LaYCu4 (space group #71) | r²SCAN (remark: metallic, and in good metals electrons carry most of the heat) | bulk modulus divided by modulus of rigidity: 4.14 | longitudinal sound velocity v_L: 3.91 km s⁻¹ | v_t: 1.67 km s⁻¹ | mean sound speed: 1.89 km s⁻¹ | θ_D: 209 K | theoretical minimum κ_L: 0.56 W/mK
Fe2NiAl3 (space group #10), neutral Va_Fe, μ_Fe at the Fe-rich limit | r²SCAN | E_f: 0.66 eV
Li2AgF3 (space group #164), external pressure of 3 GPa | LAK (remark: doubtful: the cell isn't fully relaxed) | calculated bandgap: 2.78 eV
YRh3As2 (space group #12), gap: HSE06 | r²SCAN, with independent particles | thickness needed to block 193 nm light to OD 3: 60 nm | real part of the film's complex refractive index at 193 nm: 1.92 | film extinction coefficient at 193 nm: 1.76
TiCu2Al (space group #123) | PBEsol+DMFT | highest long-lived on-site d-electron moment in the paramagnetic (PM) phase: 0.467 μB | largest instantaneous d-shell magnetic moment: 1.696 μB | mass enhancement factor: 1.399
Ba2AuSn (space group P4/mmm) | r²SCAN | Ba 5d contribution to N(E_F) in states per eV per Ba atom: 0.61 | Au 5d contribution to N(E_F) in states per eV per Au atom: 0.017 | Sn 5s contribution to N(E_F) in states per eV per Sn atom: 0.032 | Sn 5p contribution to N(E_F) in states per eV per Sn atom: 0.52
Sc2SbSe (space group #62), recoil-free γ-ray resonance absorption by antimony-121 | r²SCAN | Sb isomer shift δ (vs. InSb): 1.63 mm/s | Sb quadrupole coupling constant: 0.64 mm/s | electric field gradient (EFG) V_zz at antimony nuclei: -1.45 ×10²¹ V/m² | η of the EFG at Sb: 0.03
RbAgSnBr4 (space group P21/m) | r²SCAN+rVV10 | distance to the convex hull: 79 meV/atom | atomization energy per atom: 2.92 eV/atom | density: 4.67 g/cm3 | heat of formation with spin-orbit effects included: -0.998 eV/atom
(100) CoNi3Cu2 surface (space group #31), t_film = 3.7 Å | HSE (remark: doubtful: it includes the strain energy of another functional's geometry) | surface energy per unit area: 1.65 J m⁻²
Y2GaTe (space group Cmcm), (010) surface, ending in Te over Y | r²SCAN+rVV10 | outward displacement of the outermost Te atoms relative to the slab centre: 0.10 angstrom
BaCuTe2 (space group #129) | GGA-PBEsol | min. optical phonon freq. at Γ (imag. as negative): 29.76 cm-1
ε-GaSe(0001) deposited on orthorhombic germanium monosulfide (100) | r²SCAN+rVV10 | work of separation: 0.286 J m⁻² | shortest interatomic distance across the interface: 3.43 angstrom | interface dipole potential: -0.102 eV
Nb5VRh2 (space group #115) | r²SCAN | slope of ln(magnetic moment) vs. ln(volume): 7.88 | B: 209 GPa
CuAl2-type Ta2Ni, In_Ni, 1 of 8 replaced | DFT-LDA (remark: doubtful: it includes the strain energy of another functional's geometry) | ΔE_sub: 2.20 eV
(110) ScZrRuCo surface (space group #216), t_film = 4.5 Å | BEEF-vdW (remark: doubtful: it includes the strain energy of another functional's geometry) | surface energy per unit area: 1.81 J m⁻²
orthorhombic magnesium silicon nitride (100) grown on 4H silicon carbide (10-10), fit 2 | r²SCAN+rVV10 with HSE06 band edges | VBO (MgSiN2 − SiC): -0.326 eV | CBO (MgSiN2 − SiC): 2.12 eV
MoO(PO4) (space group P-1) | r²SCAN+U | T_CW: -21 K [experiment: MoO(PO4) (P4/n): Curie-Weiss temperature -6 K (give or take 1, along c, from the magnetic susceptibility, on a single crystal)]
C26H24Cl6Ga2P2 (space group #2) | r²SCAN+rVV10 | m_h* (18° from b): 3.4 mₑ | m_h at 26° to the (100) plane normal: 5.8 mₑ | effective mass of holes at an angle of 13° to [1−11]: 20 mₑ
LaCo2Sn2B (space group #123) | PBEsol+DMFT | highest long-lived on-site d-electron moment in the paramagnetic (PM) phase: 0.384 μB | largest instantaneous d-shell magnetic moment: 1.418 μB | mass enhancement factor: 1.490
Ag3O4 (space group #14) | HSE | calculated bandgap: 0.00 eV
Rb4RuO4 (space group #12) | r²SCAN | splitting between the top valence band and the next same-spin band: 0.00 eV
BaCuF4 (space group Cmc21), (110) surface, ending in F over Ba | r²SCAN | outward displacement of the outermost F atoms relative to the slab centre: -0.49 angstrom
KVO3 (space group P21/m) | r²SCAN + spin-orbit coupling | hole-band spin splitting: 0.00 meV | valence-band linear Rashba/Dresselhaus spin-splitting coefficient: 0.00 eV Å | spin splitting Δ_CB: 0.00 meV | k-linear conduction-band spin-splitting coefficient: 0.00 eV Å
Sc3Ru2PtGa3 (space group P-62m) | r²SCAN | volume: 16.9 A^3/atom
ScAgNiGa (space group #186) | r²SCAN | E_form: -0.42 eV/atom
Ca6Sn2NF (space group #225), hole transport | HSE06 + spin-orbit coupling | Seebeck coefficient α for a doping density of 1e+18/cm³ at 900 K: 147 uV/K | Seebeck coefficient α for a doping density of 1e+19/cm³ at 900 K: 314 uV/K | Seebeck coefficient α for a doping density of 1e+20/cm³ at 900 K: 168 uV/K | Seebeck coefficient α for a doping density of 1e+21/cm³ at 900 K: 86 uV/K
AuCH5SBr3 (space group #1) | r²SCAN+rVV10 | electronic DOS at the Fermi energy: 0.045 per eV per atom
hexagonal titanium(0001) deposited on cubic barium fluoride (111) | r²SCAN+rVV10 (remark: this method failed a lab check: work of separation) | work of separation: 1.02 J m⁻²
CsYCdSe3 (space group #63), Ba_Cs | r²SCAN+rVV10 with HSE06 band edges (remark: further charges may be stable) | transition level ε(1+/1−) measured from the VBM: 2.75 eV | transition level ε(1+/1−) measured down from the CBM: 0.39 eV
Ge23As42Te35 glass (at.%) | r²SCAN with HSE06's shift (remark: a learned potential made the glass) | optical constant n at 1550 nm: 4.239
Hf3ZrPd2 (space group P4mm) | r²SCAN | avg. Bader charge (Pd): -1.51 e
β-PbO, Pm_Pb, under the most favorable growth conditions for the defect | r²SCAN+rVV10 with HSE06 band edges | formation energy (E_F = E_g/2): 0.85 eV